Simulation summary

- Au: r²SCAN shear modulus 18 GPa, Young's modulus 52 GPa; vs experiment: shear modulus 27 GPa (polycrystal, pure, annealed), Young's modulus 78 GPa (isotropic)
- Y2IrPd3In2 [P3m1, trigonal]: r²SCAN shear modulus 37.4 GPa, Young's modulus 101 GPa, Poisson ratio 0.35, density 9.52 g/cm³, hydrostatic bulk modulus 116 GPa, universal anisotropy index 0.04
- perovskite TbRhO3: r2SCAN+rVV10 shear modulus 80 GPa, Young's modulus 213 GPa
- Tb4Fe2O9 [P21/c]: r²SCAN shear modulus 58 GPa, Young's modulus 150 GPa
- C12H8CuN6O7 [C2/c]: r2SCAN+rVV10 shear modulus 8.1 GPa, Young's modulus 21.6 GPa, Poisson ratio 0.33, density 1.96 g/cm³, hydrostatic bulk modulus 19.5 GPa, universal anisotropy index 1.7
- C12H16CuN4O4 [P21/c]: r2SCAN+rVV10 shear modulus 7.3 GPa, Young's modulus 19.4 GPa, Poisson ratio 0.33, density 1.68 g/cm³, hydrostatic bulk modulus 17.3 GPa, universal anisotropy index 3.0
- BaAgAu2In [I-4m2, tetragonal]: r²SCAN shear modulus 16.5 GPa, Young's modulus 45.6 GPa, Poisson ratio 0.38, density 9.94 g/cm³, hydrostatic bulk modulus 62.5 GPa, universal anisotropy index 0.41
- Y2Rh6BC [Fm-3m, cubic]: r²SCAN shear modulus 83.1 GPa, Young's modulus 220 GPa, Poisson ratio 0.32, density 9.41 g/cm³, hydrostatic bulk modulus 204 GPa, universal anisotropy index 0.29
- URu2Pt [P4/mmm, tetragonal]: r²SCAN shear modulus 108 GPa, Young's modulus 283 GPa
- Sr2GaSnP [P21/m, monoclinic]: r2SCAN+rVV10 shear modulus 23.3 GPa, Young's modulus 57.9 GPa, Poisson ratio 0.24, density 4.34 g/cm³, hydrostatic bulk modulus 36.2 GPa, universal anisotropy index 0.52
- LaRhPdSn [P-3m1, trigonal]: r²SCAN shear modulus 31.5 GPa, Young's modulus 84.0 GPa, Poisson ratio 0.33, density 8.92 g/cm³, hydrostatic bulk modulus 80.3 GPa, universal anisotropy index 0.21
- C8H12CaN2O8 [P21/c, monoclinic]: r2SCAN+rVV10 shear modulus 15.7 GPa, Young's modulus 40.6 GPa, Poisson ratio 0.30, density 1.87 g/cm³, hydrostatic bulk modulus 31.8 GPa, universal anisotropy index 1.5
- YbRh2Si2 [I4/mmm, tetragonal]: r²SCAN shear modulus 89.8 GPa, Young's modulus 224 GPa, Poisson ratio 0.25, density 8.90 g/cm³, hydrostatic bulk modulus 147 GPa, universal anisotropy index 0.21; vs experiment: bulk modulus 189 GPa (300 K)
- YCo2GaC [Cmcm, orthorhombic]: r²SCAN shear modulus 72.2 GPa, Young's modulus 185 GPa, Poisson ratio 0.28, density 7.01 g/cm³, hydrostatic bulk modulus 140 GPa, universal anisotropy index 0.32
- LiMg6 [R-3, rhombohedral]: r²SCAN shear modulus 15 GPa, Young's modulus 39 GPa
- Sn5As4S [I4/mmm, tetragonal]: r²SCAN shear modulus 36.2 GPa, Young's modulus 92.3 GPa, Poisson ratio 0.27, density 6.44 g/cm³, hydrostatic bulk modulus 68.3 GPa, universal anisotropy index 0.68
- cubic Rb2TeBr6: r2SCAN+rVV10 shear modulus 8.7 GPa, Young's modulus 22.2 GPa, Poisson ratio 0.28, density 4.22 g/cm³, hydrostatic bulk modulus 16.8 GPa, universal anisotropy index 0.46; vs experiment: bulk modulus 15.2 GPa (by x-ray diffraction under pressure, on a powder)
- La3ScO6 [Ia-3, cubic]: r²SCAN shear modulus 46.3 GPa, Young's modulus 124 GPa
- GaGe2Sb [I-42d, tetragonal]: r2SCAN+rVV10 shear modulus 40.1 GPa, Young's modulus 98.4 GPa, Poisson ratio 0.23, density 5.44 g/cm³, hydrostatic bulk modulus 60.1 GPa, universal anisotropy index 0.39
- Y4Pd3Si [Pmm2]: r2SCAN+rVV10 shear modulus 28 GPa, Young's modulus 75 GPa
- Li2CuSn2 [I41/amd]: r²SCAN shear modulus 32.1 GPa, Young's modulus 80.4 GPa, Poisson ratio 0.25, density 5.56 g/cm³, hydrostatic bulk modulus 53.9 GPa, universal anisotropy index 0.48
- Zr4SbAsP2 [P-6m2, hexagonal]: r²SCAN shear modulus 77.2 GPa, Young's modulus 193 GPa, Poisson ratio 0.25, density 6.36 g/cm³, hydrostatic bulk modulus 127 GPa, universal anisotropy index 0.62
- VCrNiIr [Pmmm]: r²SCAN shear modulus 111 GPa, Young's modulus 283 GPa, Poisson ratio 0.27, density 11.7 g/cm³, hydrostatic bulk modulus 207 GPa, universal anisotropy index 1.1
- La2Ag4ZnAl3 [P-4m2, tetragonal]: r²SCAN shear modulus 23.5 GPa, Young's modulus 64.1 GPa, Poisson ratio 0.37, density 6.67 g/cm³, hydrostatic bulk modulus 80.4 GPa, universal anisotropy index 1.6